DFT results

- Li<sub>3</sub>InN<sub>2</sub> (space group Ia-3, #206): hybrid DFT (HSE06) volume 10.6 Å3/atom
- ordered In<sub>0.5</sub>Al<sub>0.5</sub>P<sub>0.5</sub>As<sub>0.5</sub> (space group P3m1, #156), ε<sub>biax</sub> = +0.75% in the (0001) plane: PBE+D3(BJ) volume 24.6 Å3/atom
- ReGaSi (space group P4/mmm, #123): DFT (r2SCAN) volume 13.6 Å3/atom
- Ba<sub>3</sub>Cd<sub>2</sub>Zn<sub>4</sub>O<sub>9</sub> (space group C2/m, #12): DFT (r2SCAN) volume 14.3 Å3/atom
- Mo (space group Im-3m): vdW-DF-C09 volume 15.5 Å3/atom [experiment: volume 15.58 Å³/atom (diffraction)]
- NiGa (space group P6/mmm, #191): DFT (r2SCAN) volume 13.9 Å3/atom [experiment: NiGa (Pm-3m): volume 12.02 Å³/atom (diffraction)]
- Pb<sub>2</sub>TeBr<sub>2</sub> (space group P-3m1, #164): r²SCAN+rVV10 volume 34.8 Å3/atom
- CmSbBr<sub>6</sub> (space group R3, #146): r²SCAN+rVV10 volume 34.8 Å3/atom